MgCoF₆ (R3̄) was studied in r2SCAN+U, where its Weiss temperature θW equals -2.3 K.
CoFeCrO4 (P4122) was studied in r²SCAN, where its Weiss temperature θW equals -476 K.
K₂Ce₂CoO₆ (C2/m) was studied in r2SCAN+U, where its Weiss temperature θW equals -0.95 K.
Sr₂TaMoO₆ (Fm3̄m) was studied in r²SCAN, where its Weiss temperature θW equals -821 K.
Within r²SCAN, Li₃Ti₂V₂O₈ (C2/m) is found to have a Weiss temperature θW of -196 K.
MnP2O6 (C2/c) was studied in r2SCAN+U, where its Weiss temperature θW equals -8.5 K.
KGdThTe₆ (Amm2) was studied in r2SCAN+rVV10, where its Weiss temperature θW equals -4.1 K.
Li3NiCoMnO6 (C2) was studied in r2SCAN+U, where its Weiss temperature θW equals -25 K.
groatite (NaCaMn₂(HPO₄)₂(PO₄)) was studied in r2SCAN+U, where its Weiss temperature θW equals -32 K.
Sc₃CuAl (Cmcm) was studied in r²SCAN, where its Weiss temperature θW equals 427 K.
SrMn2P2 (I4/mmm) was studied in r²SCAN, where its Weiss temperature θW equals -3390 K.
Within r²SCAN, Sr₃Gd₄O₉ (R3) is found to have a Weiss temperature θW of -4.7 K.
Within r2SCAN+rVV10, KGdS₂ (R3̄m) is found to have a Weiss temperature θW of -11 K.
Within r2SCAN+U+rVV10, Na5CrCl8 (Cmmm) is found to have a Weiss temperature θW of 0.084 K.
Within r2SCAN+U, BiMn₃(BO₃)₄ (C2) is found to have a Weiss temperature θW of 7.6 K.
Ag2SiF8 (C2/m) was studied in r²SCAN, where its Weiss temperature θW equals -70 K.
Within r2SCAN+U+rVV10, MnIn2I8 (C2/m) is found to have a Weiss temperature θW of -2.5 K.
CaCo₄P₂ (P4₂/mnm) was studied in r²SCAN (remark: With all its spins parallel, the crystal lies 0.32 meV per spin above this order in r2SCAN, which is far less than in the model. So its spins don't follow the model, and none of these values can be relied on), where its Weiss temperature θW equals 103 K.
Within r²SCAN, Li₄Re₃O₈ (R3̄m) is found to have a Weiss temperature θW of -314 K.
Within r2SCAN+rVV10, Mn₃PtS₈ (R3̄m) is found to have a Weiss temperature θW of 44 K.
AgCd(SO₄)₂ (C2/m) was studied in r²SCAN, where its Weiss temperature θW equals -104 K.
Ba₃Fe₃NbSi₂O₁₄ (P321) was studied in r2SCAN+U, where its Weiss temperature θW equals -128 K. Experiment gives Ba3Fe3NbSi2O14 (P321) a Curie-Weiss temperature of -173 K (from the magnetic susceptibility).
Ra₂CeReO₆ (Fm3̄m) was studied in r²SCAN, where its Weiss temperature θW equals -161 K.
Within r²SCAN, Y₂Co₃Si (P6₃/mmc) is found to have a Weiss temperature θW of 1190 K.